Calculated properties

With r2SCAN, we obtain for ScGaO3 (scandium gallium oxide) (C2/c) a volume at 300 K of 11.85 Å³/atom, a density at 300 K of 4.56 g/cm³, a static bulk modulus of 166 GPa, a bulk modulus at 0 K of 163 GPa, a bulk modulus at 300 K of 162 GPa and a heat capacity at constant pressure at 300 K of 93.5 J/(mol K).
With r2SCAN, we obtain for ZnS (zinc sulfide) (P3m1) a volume at 300 K of 19.73 Å³/atom, a density at 300 K of 4.10 g/cm³, a static bulk modulus of 78 GPa, a bulk modulus at 0 K of 77 GPa, a bulk modulus at 300 K of 76 GPa and a heat capacity at constant pressure at 300 K of 45.2 J/(mol K). Measurements on ZnS (10-layer polytype, P63mc) find a volume of 19.76 Å³/atom (diffraction). Measurements on ZnS (phase not stated) find a density of 4.08 g/cm³, a bulk modulus of 77.1 GPa and a heat capacity of 45 J/(mol K).
With r2SCAN, we obtain for intermetallic FeCo3 (P4/mmm) a volume at 300 K of 11.28 Å³/atom, a density at 300 K of 8.56 g/cm³, a static bulk modulus of 203 GPa, a bulk modulus at 0 K of 199 GPa, a bulk modulus at 300 K of 195 GPa and a heat capacity at constant pressure at 300 K of 93.6 J/(mol K).
Calculations on CaNbO3 (calcium niobium oxide) (Pnma) with r2SCAN yield a volume at 300 K of 12.36 Å³/atom, a density at 300 K of 4.86 g/cm³, a static bulk modulus of 179 GPa, a bulk modulus at 0 K of 175 GPa, a bulk modulus at 300 K of 172 GPa and a heat capacity at constant pressure at 300 K of 103.5 J/(mol K).
Calculations on Ba2ZrTiO6 (barium zirconium titanium oxide) (Fm-3m) with r2SCAN yield a volume at 300 K of 13.92 Å³/atom, a density at 300 K of 6.08 g/cm³, a static bulk modulus of 172 GPa, a bulk modulus at 0 K of 168 GPa, a bulk modulus at 300 K of 164 GPa and a heat capacity at constant pressure at 300 K of 211 J/(mol K).
Calculations on CsCl-type ZrCo with r2SCAN yield a volume at 300 K of 16.65 Å³/atom, a density at 300 K of 7.49 g/cm³, a static bulk modulus of 133 GPa, a bulk modulus at 0 K of 132 GPa, a bulk modulus at 300 K of 130 GPa and a heat capacity at constant pressure at 300 K of 48.6 J/(mol K). In experiments on ZrCo (Pm-3m), the volume is 16.29 Å³/atom (diffraction), the density is 7.7 g/cm³ and the bulk modulus is 140 GPa (polycrystal, 296 K, ultrasonic).
With r2SCAN+rVV10, we obtain for 1T-Ta2CS2 (P-3m1) a volume at 300 K of 16.16 Å³/atom, a density at 300 K of 9.00 g/cm³, a static bulk modulus of 57 GPa, a bulk modulus at 0 K of 54 GPa, a bulk modulus at 300 K of 52 GPa and a heat capacity at constant pressure at 300 K of 104.0 J/(mol K).
With r2SCAN, we obtain for Bi2In4S9 (bismuth indium sulfide) (P-3c1) a volume at 300 K of 24.31 Å³/atom, a density at 300 K of 5.31 g/cm³, a static bulk modulus of 76 GPa, a bulk modulus at 0 K of 75 GPa, a bulk modulus at 300 K of 73 GPa and a heat capacity at constant pressure at 300 K of 356 J/(mol K). As measured, Bi2In4S9 (P21/m) has a volume of 23.40 Å³/atom (diffraction).
Calculations on Zn3BeTe4 (P-43m) with r2SCAN+rVV10 yield a volume at 300 K of 26.88 Å³/atom, a density at 300 K of 5.53 g/cm³, a static bulk modulus of 54 GPa, a bulk modulus at 0 K of 54 GPa, a bulk modulus at 300 K of 53 GPa and a heat capacity at constant pressure at 300 K of 188.0 J/(mol K).
With r2SCAN+rVV10, we obtain for wurtzite CdSe a volume at 300 K of 28.52 Å³/atom, a density at 300 K of 5.57 g/cm³, a static bulk modulus of 54 GPa, a bulk modulus at 0 K of 53 GPa, a bulk modulus at 300 K of 53 GPa and a heat capacity at constant pressure at 300 K of 48.2 J/(mol K). Experiment gives it a volume of 28.05 Å³/atom (diffraction), a density of 5.66 g/cm³ (cadmoselite, wurtzite type, X-ray density), a bulk modulus of 53.2 GPa (ultrasonics) and a heat capacity of 48.2 J/(mol K).
Calculations on L12 TiPt3 with r2SCAN yield a volume at 300 K of 15.21 Å³/atom, a density at 300 K of 17.28 g/cm³, a static bulk modulus of 258 GPa, a bulk modulus at 0 K of 255 GPa, a bulk modulus at 300 K of 248 GPa and a heat capacity at constant pressure at 300 K of 98.8 J/(mol K). As measured, TiPt3 (Pm-3m) has a volume of 14.80 Å³/atom (diffraction).
With r2SCAN+U, we obtain for 2H-CuFeO2 a volume at 300 K of 11.53 Å³/atom, a density at 300 K of 5.45 g/cm³, a static bulk modulus of 149 GPa, a bulk modulus at 0 K of 146 GPa, a bulk modulus at 300 K of 145 GPa and a heat capacity at constant pressure at 300 K of 79.6 J/(mol K). When CuFeO2 (P63/mmc) is measured, the volume is 11.42 Å³/atom (diffraction). When CuFeO2 (3-layer polytype, R-3m) is measured, the bulk modulus is 156 GPa (powder, high-pressure XRD to 10 GPa). When CuFeO2 (R-3m) is measured, the heat capacity is 19.13 cal/(mol K) (298 K). When CuFeO2 (delafossite, R-3m) is measured, the density is 5.41 g/cm³.
With r2SCAN, we obtain for HfZrO4 (hafnium zirconium oxide) (P2_1) a volume at 300 K of 11.37 Å³/atom, a density at 300 K of 8.12 g/cm³, a static bulk modulus of 214 GPa, a bulk modulus at 0 K of 207 GPa, a bulk modulus at 300 K of 203 GPa and a heat capacity at constant pressure at 300 K of 114.6 J/(mol K).
Calculations on cubic BaSnO3 (Pm-3m) with r2SCAN yield a volume at 300 K of 14.27 Å³/atom, a density at 300 K of 7.07 g/cm³, a static bulk modulus of 158 GPa, a bulk modulus at 0 K of 154 GPa, a bulk modulus at 300 K of 151 GPa and a heat capacity at constant pressure at 300 K of 105.0 J/(mol K). As measured, it has a volume of 13.87 Å³/atom (diffraction), a density of 7.23 g/cm³ (calculated from lattice parameter) and a bulk modulus of 146 GPa (cubic, ceramic).
With r2SCAN, we obtain for YB4 (yttrium boride) (P4/mbm) a volume at 300 K of 10.26 Å³/atom, a density at 300 K of 4.28 g/cm³, a static bulk modulus of 183 GPa, a bulk modulus at 0 K of 177 GPa, a bulk modulus at 300 K of 176 GPa and a heat capacity at constant pressure at 300 K of 73.0 J/(mol K). As measured, YB4 (P4/mbm) has a volume of 10.16 Å³/atom (diffraction), a density of 4.36 g/cm³ (tetragonal, theoretical (X-ray) density) and a bulk modulus of 185 GPa (powder, high-pressure X-ray diffraction).
Calculations on Al4CO4 (Cmc2_1) with r2SCAN yield a volume at 300 K of 12.48 Å³/atom, a density at 300 K of 2.72 g/cm³, a static bulk modulus of 134 GPa, a bulk modulus at 0 K of 132 GPa, a bulk modulus at 300 K of 131 GPa and a heat capacity at constant pressure at 300 K of 142.2 J/(mol K). When it is measured, the volume is 12.46 Å³/atom (diffraction).
Calculations on In7GaO12 (C2/c) with r2SCAN yield a volume at 300 K of 12.80 Å³/atom, a density at 300 K of 6.91 g/cm³, a static bulk modulus of 172 GPa, a bulk modulus at 0 K of 168 GPa, a bulk modulus at 300 K of 165 GPa and a heat capacity at constant pressure at 300 K of 400 J/(mol K).
With r2SCAN, we obtain for gadolinium aluminum garnet (Gd3Al5O12) a volume at 300 K of 11.21 Å³/atom, a density at 300 K of 5.92 g/cm³, a static bulk modulus of 185 GPa, a bulk modulus at 0 K of 180 GPa, a bulk modulus at 300 K of 178 GPa and a heat capacity at constant pressure at 300 K of 358 J/(mol K). As measured, it has a density of 5.95 g/cm³ (garnet).
With r2SCAN, we obtain for Cu2ZnSnS4 (I-4) a volume at 300 K of 20.05 Å³/atom, a density at 300 K of 4.55 g/cm³, a static bulk modulus of 77 GPa, a bulk modulus at 0 K of 75 GPa, a bulk modulus at 300 K of 74 GPa and a heat capacity at constant pressure at 300 K of 184.0 J/(mol K). When Cu2ZnSnS4 (I-4) is measured, the volume is 20.02 Å³/atom (293 K, diffraction), the density is 4.56 g/cm³ (kesterite), the bulk modulus is 74 GPa (ordered kesterite, 300 K, high-pressure powder XRD) and the heat capacity is 190 J/(mol K) (polycrystal, 295 K, relaxation calorimetry).
Calculations on LaYO3 (lanthanum yttrium oxide) (Ibca) with r2SCAN yield a volume at 300 K of 16.77 Å³/atom, a density at 300 K of 5.46 g/cm³, a static bulk modulus of 134 GPa, a bulk modulus at 0 K of 131 GPa, a bulk modulus at 300 K of 129 GPa and a heat capacity at constant pressure at 300 K of 106.0 J/(mol K).
With r2SCAN, we obtain for YOF (P2_1/c) a volume at 300 K of 14.32 Å³/atom, a density at 300 K of 4.79 g/cm³, a static bulk modulus of 129 GPa, a bulk modulus at 0 K of 126 GPa, a bulk modulus at 300 K of 125 GPa and a heat capacity at constant pressure at 300 K of 62.4 J/(mol K). In the lab, YOF (R-3m) shows a volume of 13.10 Å³/atom (diffraction). In the lab, YOF (phase not stated) shows a density of 5.18 g/cm³.
Calculations on alpha-Ga2O3 (R-3c) with r2SCAN yield a volume at 300 K of 9.75 Å³/atom, a density at 300 K of 6.39 g/cm³, a static bulk modulus of 234 GPa, a bulk modulus at 0 K of 227 GPa, a bulk modulus at 300 K of 224 GPa and a heat capacity at constant pressure at 300 K of 94.0 J/(mol K). As measured, Ga2O3 (R-3c) has a density of 6.44 g/cm³ (alpha) and a bulk modulus of 220 GPa (powder, synchrotron X-ray diffraction in a diamond-anvil cell). As measured, Ga2O3 (C2/m) has a volume of 10.44 Å³/atom (273 K, diffraction) and a heat capacity of 92.15 J/(mol K) (298.15 K).
Calculations on Co7NiSi16 (Fm-3m) with r2SCAN yield a volume at 300 K of 12.68 Å³/atom, a density at 300 K of 5.03 g/cm³, a static bulk modulus of 195 GPa, a bulk modulus at 0 K of 190 GPa, a bulk modulus at 300 K of 187 GPa and a heat capacity at constant pressure at 300 K of 516 J/(mol K).
With r2SCAN, we obtain for Al2Ge2O7 (C2/c) a volume at 300 K of 11.55 Å³/atom, a density at 300 K of 4.07 g/cm³, a static bulk modulus of 116 GPa, a bulk modulus at 0 K of 114 GPa, a bulk modulus at 300 K of 114 GPa and a heat capacity at constant pressure at 300 K of 185 J/(mol K). Experimentally, Al2Ge2O7 (C2/c) has a volume of 11.39 Å³/atom (diffraction).